{"compound": "BaZnB2O5", "space_group": "C2", "method": "DFT (PBE)", "ΔHf [eV atom⁻¹]": -2.41}
{"compound": "rhombohedral AlBNAs", "space_group": "R3m", "method": "DFT-LDA", "remark": "doubtful: the gap is so narrow that the bands may be inverted", "effective mass of electrons [m_e]": 0.34}
{"compound": "orthorhombic RbKS", "space_group": "Pnma", "method": "r2SCAN+rVV10", "magnetic moment [μB/atom]": 0.00}
{"compound": "hcp zinc metal", "system": "at 4 GPa", "method": "r2SCAN meta-GGA", "remark": "without LO-TO splitting", "highest phonon wavenumber at q = 0 (without LO–TO splitting) [1/cm]": 154, "experimental value": "Zn (hcp, P63/mmc) at ambient pressure: highest zone-centre phonon = 4.57 THz (80 K, Γ3+ mode)"}
{"compound": "DyPd2Sb", "space_group": "P63/mmc", "method": "DFT (PBE)", "V/N [Å3/atom]": 20.5}
{"compound": "tetragonal Li3CuTiSe4", "space_group": "P-42m", "system": "temperature: 600, doping: 21", "method": "a relaxation time of 10 fs in r2SCAN with spin-orbit coupling", "peak thermoelectric power factor (PF) for electrons at 600 K with a constant relaxation time of 10 fs [μW/(cm K²)]": 18.9, "maximum p-type power factor at 600 K (τ = 10 fs) [μW/(cm K²)]": 23.6}
{"compound": "Rb2Ni3S4", "space_group": "Fmmm", "method": "r2SCAN+rVV10 with independent particles and HSE06's gap, at long wavelengths", "independent-particle birefringence Δn in the long-wavelength limit": 0.148, "static refractive index in the independent-particle approximation": 2.41}
{"compound": "tetragonal AlPS4 (aluminium thiophosphate)", "space_group": "P-42c", "method": "rev-vdW-DF2", "V/N [Å3/atom]": 26.2, "experimental value": "AlPS4 (P222): volume = 23.99 Å³/atom (diffraction)"}
{"compound": "Ba3Cd2Sb2Te2", "space_group": "R-3m", "method": "r2SCAN+rVV10", "calculated smallest valence-to-conduction band separation at the same k-point [eV]": 0.40}
{"compound": "Ag2TiCl6", "space_group": "P-31m", "method": "r2SCAN+rVV10", "ΔHf [eV atom⁻¹]": -1.34}
{"compound": "La2MgSi2Te2", "space_group": "P-3m1", "method": "r2SCAN meta-GGA", "ρ_calc [g cm⁻³]": 5.49, "E_hull (compound itself excluded from the hull) [meV atom⁻¹]": 10, "atomisation energy per atom [eV atom⁻¹]": 4.51, "D(EF) [per eV per atom]": 0.25}
{"compound": "Ru: the Ru(0001) surface with 1 C and 1 O added, structure 5900eb", "method": "PBEsol", "total energy change from the initial state [eV]": -1.17}
{"compound": "NaClO4·H2O", "space_group": "C2/c", "method": "r2SCAN+rVV10", "ρ_calc [g cm⁻³]": 2.22, "E_hull (compound itself excluded from the hull) [meV atom⁻¹]": 37, "atomisation energy per atom [eV atom⁻¹]": 3.20, "experimental value": "NaClO4(H2O)1 (phase not stated): density = 2.02 g/cm³ (hexagonal)"}
{"compound": "tetragonal ordered CdSe0.5Te0.5", "space_group": "P-4m2", "method": "DFT (PBEsol)", "Voigt–Reuss–Hill shear modulus [GPa]": 14.53, "Hill Young's modulus EH [GPa]": 39.47, "elastic constant C11 [GPa]": 71.21, "elastic constant C12 [GPa]": 28.62, "elastic constant C13 [GPa]": 40.48}
{"compound": "marcasite-type copper diselenide", "system": "(010) surface plane, 9.3 Å film", "method": "DFT (PBEsol)", "remark": "doubtful: it includes the strain energy of another functional's geometry", "E_surf [J m-2]": 0.31}
{"compound": "rhombohedral WPo3O9", "space_group": "R-3", "method": "r2SCAN+rVV10", "ρ_calc [g cm⁻³]": 8.99, "E_hull (compound itself excluded from the hull) [meV atom⁻¹]": 39, "atomisation energy per atom [eV atom⁻¹]": 4.66}
{"compound": "2H-gallium(III) phosphide", "method": "DFT (PBEsol)", "calculated Eg^dir [eV]": 1.415, "experimental value": "GaP (P63mc): band gap = 2.19 eV (nanostructure, film, 10 K, photoluminescence excitation)"}
{"compound": "Ni2B7P11", "space_group": "Imm2", "method": "DFT (PBE)", "V/N [Å3/atom]": 12.4}
{"compound": "trigonal Bi2Pd2Te5", "space_group": "P-3m1", "method": "r2SCAN, from the optical spectrum", "free-carrier plasma frequency ωp [eV]": 4.92}
{"compound": "RbCaIrH6", "space_group": "P3m1", "method": "r2SCAN meta-GGA", "ρ_calc [g cm⁻³]": 4.14, "E_hull (compound itself excluded from the hull) [meV atom⁻¹]": 29, "atomisation energy per atom [eV atom⁻¹]": 3.21}
{"compound": "Th2Ni3IrGe4", "space_group": "P4mm", "method": "r2SCAN meta-GGA", "ρ_calc [g cm⁻³]": 10.87, "E_hull (compound itself excluded from the hull) [meV atom⁻¹]": 17, "atomisation energy per atom [eV atom⁻¹]": 5.61, "D(EF) [per eV per atom]": 0.47}
{"compound": "hexagonal Ti6Si2B", "space_group": "P-62m", "method": "DFT (PBE)", "ρ_calc [g cm⁻³]": 4.44, "E_hull (compound itself excluded from the hull) [meV atom⁻¹]": -16, "atomisation energy per atom [eV atom⁻¹]": 5.89, "D(EF) [per eV per atom]": 0.59}
{"compound": "tetragonal SrFe2As2 (strontium iron arsenide)", "space_group": "I4/mmm", "method": "DFT (PBE)", "ΔHf [eV atom⁻¹]": -0.56}
{"compound": "hexagonal PaPtP", "space_group": "P6_3/mmc", "method": "DFT (PBEsol)", "ΔHf [eV atom⁻¹]": -1.15}